Computed values

## Hg4SSe2Te in P3m1
Stillinger-Weber (force field) results
bulk modulus: 51 GPa

## triclinic KInAs2O7 in P-1
r²SCAN results
bulk modulus: 38 GPa

## dwornikite (NiSO4·H2O)
r2SCAN+U results
bulk modulus: 68 GPa
experimental value: bulk modulus 60 GPa (monoclinic kieserite type (alpha), high-pressure crystallography)

## Hf4In3C2 in P-6m2
r²SCAN results
bulk modulus: 123 GPa

## orthorhombic La2MgIr2 in Immm
r²SCAN results
bulk modulus: 93 GPa

## tetragonal ZnScGaO4 in P4122
r2SCAN+rVV10 results
bulk modulus: 183 GPa

## InAs2Se6 in C2/c
r2SCAN+rVV10 results
bulk modulus: 15 GPa

## chalcopyrite CdSiAs2 in I-42d
r²SCAN results
bulk modulus: 69 GPa